Calculated properties

BaCa₂Sb₂ (0001) (P3̄m1) (terminated by Ca over Sb, from the bulk band edges) was studied in HSE, where its conduction band minimum below the vacuum level equals 1.64 eV. Within r²SCAN, Sr₂(CN₂)F₂ (P3̄m1) (temp. 600 K) is found to have an a-axis lattice thermal conductivity of a single 100 nm grain of 2.0 W/(m·K), a phonon thermal conductivity in the b direction inside one 100 nm grain of 2.0 W/(m·K) and a c-axis lattice thermal conductivity of a single 100 nm grain of 1.5 W/(m·K). Ca₅Al₂Si₂N₈ (Pbcn) (temp. 300 K) was studied in r²SCAN, where its median mean free path (MFP) of heat-conducting phonons equals 35 nm, its median heat-carrier speed equals 4.5 km s⁻¹ and its thermal-conductivity-weighted median phonon lifetime equals 7.3 ps. Within HSE, the (01-12) surface of AuInO2 (R-3m) (ending in O over AuIn, from the bulk band edges) is found to have a conduction band minimum below the vacuum level of 4.52 eV. Within r²SCAN, Nd2Ir2O7 (Fd-3m) is found to have a mass density of 9.28 g cm⁻³ and a bulk modulus (K) of 208 GPa. calcium ferrite-type CaAl2O4 (Pnma) was studied in r²SCAN, where its modulus of rigidity equals 137 GPa and its Young's modulus equals 337 GPa. pyrochlore Hg₂Mn₂SF₆ was studied in r2SCAN+U, where its enthalpy of formation equals -2.16 eV atom⁻¹. Tm2Ni3Si5 (Ibam) was studied in r²SCAN, where its elastic stiffness C44 equals 99.2 GPa, its elastic stiffness C55 equals 81.6 GPa and its elastic stiffness C66 equals 104 GPa. Within HSE, MgGaBSe₂STe (P1) is found to have a calculated E_gap of 2.97 eV. Within r2SCAN+U, GaAlVF₆ (P312) is found to have an elastic stiffness C11 of 93.1 GPa, an elastic stiffness C12 of 55.8 GPa, an elastic stiffness C13 of 27.4 GPa, an elastic stiffness C33 of 39.4 GPa, an elastic stiffness C44 of 10.0 GPa and an elastic stiffness C15 of 2.8 GPa. Within r²SCAN, Hf₅ZrIn₆ (Immm) is found to have an average atomic basin volume of hafnium from Bader analysis of 18.6 Å³, an average atomic basin volume of zirconium from Bader analysis of 17.9 Å³ and an average atomic basin volume of indium from Bader analysis of 24.4 Å³. Within DFT-LDA, L12 TiPt₃ (remark: doubtful: the average over energy may be far from the value at the Fermi level itself, and can even change the other way) is found to have a density of states within about 0.4 eV of the Fermi energy of 0.783 states/eV per atom. rock-salt HoAs was studied in r²SCAN, where its per-atom electron population of the occupied Ho(5d) states equals 2.0, its per-atom electron population of the occupied As(4s) states equals 1.5, its band center ε_4s − EF of occupied As states equals -10.42 eV, its per-atom electron population of the occupied As(4p) states equals 3.9 and its band center ε_4p − EF of occupied As states equals -2.34 eV. Ba3Ta2O8 (R-3m) was studied in r²SCAN, where its per-atom electron population of the occupied Ba(5p) states equals 6.0, its band center ε_5p − E_VBM of occupied Ba states equals -10.00 eV, its per-atom electron population of the occupied Ta(5d) states equals 2.6, its band center ε_5d − E_VBM of occupied Ta states equals -2.31 eV, its per-atom electron population of the occupied O(2p) states equals 5.0 and its band center ε_2p − E_VBM of occupied O states equals -1.29 eV. Within rVV10, a nanosheet of CoTeS (P3m1) (thickness of 2 layers) is found to have a cleavage energy Ecl of 0.72 J/m^2. MgMn₂F₆ (P4₂/mnm) was studied in r2SCAN+U, where its rms displacement of Mg along c at 298 K equals 0.078 Å, its rms vibrational amplitude of magnesium in a direction perpendicular to c at 298 K equals 0.088 Å, its rms displacement of Mn along c at 298 K equals 0.079 Å, its rms vibrational amplitude of manganese in a direction perpendicular to c at 298 K equals 0.094 Å, its rms displacement of F along c at 298 K equals 0.097 Å and its rms vibrational amplitude of fluorine in a direction perpendicular to c at 298 K equals 0.118 Å. Within TM, MgHg₅S₂Te₄ (P3m1) (under biaxial strain of +1.2% in the (0001) plane) is found to have an energy relative to the unstrained structure of 1.860 meV atom⁻¹ and a mean in-plane stress σ∥ (positive = tensile) of 0.808 GPa. Within rVV10, InGaSe₂Te (Cm) (-2.25% equibiaxial strain in (001), other strain components zero) is found to have an energy relative to the unstrained structure of 9.678 meV atom⁻¹ and a mean in-plane stress σ∥ (positive = tensile) of -2.432 GPa. Sc2FePdC (P4/mmm) was studied in r²SCAN, where its colour parameter L* equals 73, its CIELAB a* (+ red, − green) equals -1, its b* equals 4 and its C*ab equals 4. Within r2SCAN+rVV10, MgSb₂S₄ (110) (Pbam) is found to have a surface energy per unit area of 0.17 J/m^2. ScAlP₂ (P4/nmm) was studied in r2SCAN+rVV10, where its mass density equals 2.79 g cm⁻³, its E_hull (compound itself excluded from the hull) equals 311 meV atom⁻¹, its atomization energy per atom equals 4.67 eV atom⁻¹ and its N(EF) equals 0.08 per eV per atom. Within r2SCANh, CuTaO₃ (Pnma) is found to have a calculated direct band gap of 1.82 eV, a mass density of 8.72 g cm⁻³ and an E_hull (compound itself excluded from the hull) of 96 meV atom⁻¹. Experiment gives CuTaO3 (R-3c) a band gap of 2.23 eV (powder, diffuse reflectance). Within r2SCAN+U, Ac₂ScCrO₆ (P2₁/c) is found to have a separation of the two highest valence bands in the VBM spin channel of 0.04 eV. Within r²SCAN, Cs₂BeF₄ (Pnma) is found to have an elastic stiffness C11 of 41.6 GPa, an elastic stiffness C12 of 21.0 GPa, an elastic stiffness C13 of 22.0 GPa, an elastic stiffness C22 of 46.5 GPa, an elastic stiffness C23 of 19.6 GPa and an elastic stiffness C33 of 43.0 GPa. PdNO₂Cl₆ (Cmmm) (under an applied pressure of 1.5 GPa) was studied in rVV10, where its softest optical mode frequency at q = 0 (negative if unstable) equals -72.70 cm⁻¹. CoCuSn₂ (P3̄m1) was studied in WC, where its density of states within about 0.2 eV of the Fermi energy equals 0.633 states/eV per atom and its mean magnitude of the group velocity on the Fermi surface equals 5.639 10⁵ m/s. Within r²SCAN, Sr₂RhIrSn₄ (Amm2) is found to have an enthalpy of formation of -0.64 eV atom⁻¹. SnGeO₄ (I4̄m2) was studied in HSE, where its calculated E_gap equals 3.16 eV. Within HSE, the Li–B complex (Li_Mg–B_Mg) in MgO (Fm3̄m) is found to have a total magnetization for charge state q = +1 of 1 μ_B, a total magnetization for charge state q = 0 of 0 μ_B and a total magnetization for charge state q = -1 of 1 μ_B. BaAu₂GeSe₄ (I222) (temp. 300 K) was studied in r2SCAN+rVV10, where its lattice contribution to the thermal conductivity parallel to a equals 1.4 W/(m·K), its b-axis lattice thermal conductivity equals 0.47 W/(m·K) and its lattice thermal conductivity along the c axis equals 1.0 W/(m·K). Pb₂AcFeO₆ (R3) was studied in r2SCAN+U, where its electric field gradient Vzz at Fe equals 0.61 ×10²¹ V/m², its Fe quadrupolar asymmetry parameter ηQ equals 0.02, its electric field gradient Vzz at Ac equals 9.00 ×10²¹ V/m² and its Ac quadrupolar asymmetry parameter ηQ equals 0.00. Within r2SCAN with independent particles and HSE06's gap, at long wavelengths, Ba₂TiOF₆ (Cc) (gap: own, wavelength: 589, thickness: 500) is found to have a static refractive index in the independent-particle approximation of 1.63 and a zero-frequency birefringence at the independent-particle level of 0.132.